{"compound": "SiBr2", "space_group": "Pnma", "method": "HSE06 hybrid DFT", "calculated bandgap energy [eV]": 2.63}
{"compound": "Rb2MgSnO4", "space_group": "P2/m", "method": "r2SCAN meta-GGA", "density [g/cm³]": 5.43, "formation energy ΔEcp relative to the most competing phases [meV atom⁻¹]": 90, "cohesive energy Ec [eV atom⁻¹]": 4.20}
{"compound": "TaZr2TiN4", "space_group": "P4/mmm", "method": "r2SCAN meta-GGA", "ΔEf [eV atom⁻¹]": -1.67}
{"compound": "ZnB2O4", "space_group": "C2", "method": "r²SCAN+D4", "ΔEf [eV atom⁻¹]": -2.29}
{"compound": "Ba4O3Cl2", "space_group": "P-3m1", "method": "r2SCAN meta-GGA", "ΔEf [eV atom⁻¹]": -2.79}
{"compound": "Pt7Sn3Se12", "space_group": "P3m1", "method": "HSE06 hybrid DFT", "calculated bandgap energy [eV]": 1.17}
{"compound": "zinc-blende BAs", "observed": "shear modulus 128 GPa (zincblende, single crystal, averaged), Young's modulus 388 GPa (cubic, single crystal), C11 291 GPa (single crystal, 295 K, picosecond interferometry), C12 79.5 GPa (cubic, single crystal, 298 K)", "method": "DFT (PBEsol)", "hole effective mass mh* harmonically averaged over directions [m_e]": 0.232, "Hill shear modulus [GPa]": 129.1, "aggregate Young's modulus Y (VRH) [GPa]": 295.8, "elastic stiffness constant C11 [GPa]": 276.8, "elastic stiffness constant C12 [GPa]": 70.62}
{"compound": "B3 ZnO", "system": "+0.75% biaxial strain in the (001) plane", "observed": "unstrained ZnO (P63mc): volume 11.90 Å³/atom (298 K, diffraction)", "method": "RPBE", "average volume per atom [Å3/atom]": 12.8}
{"compound": "Mn5CuAu3", "space_group": "C2", "method": "r2SCAN meta-GGA", "ΔEf [eV atom⁻¹]": -0.27}
{"compound": "PaB12", "space_group": "Fm-3m", "method": "DFT (PBEsol)", "average volume per atom [Å3/atom]": 8.0}
{"compound": "hexagonal ReB2", "space_group": "P63/mmc", "observed": "bulk modulus 383 GPa (hexagonal ReB2 type, 295 K, resonant ultrasound spectroscopy)", "method": "PBEsol, Reuss's bound at 300 K", "Reuss-averaged bulk modulus at 300 K (PBEsol) [GPa]": 339}
{"compound": "SnO", "space_group": "Pmn21", "system": "sheet, 1 layer", "method": "rev-vdW-DF2", "energy of cleavage [J/m^2]": 0.30}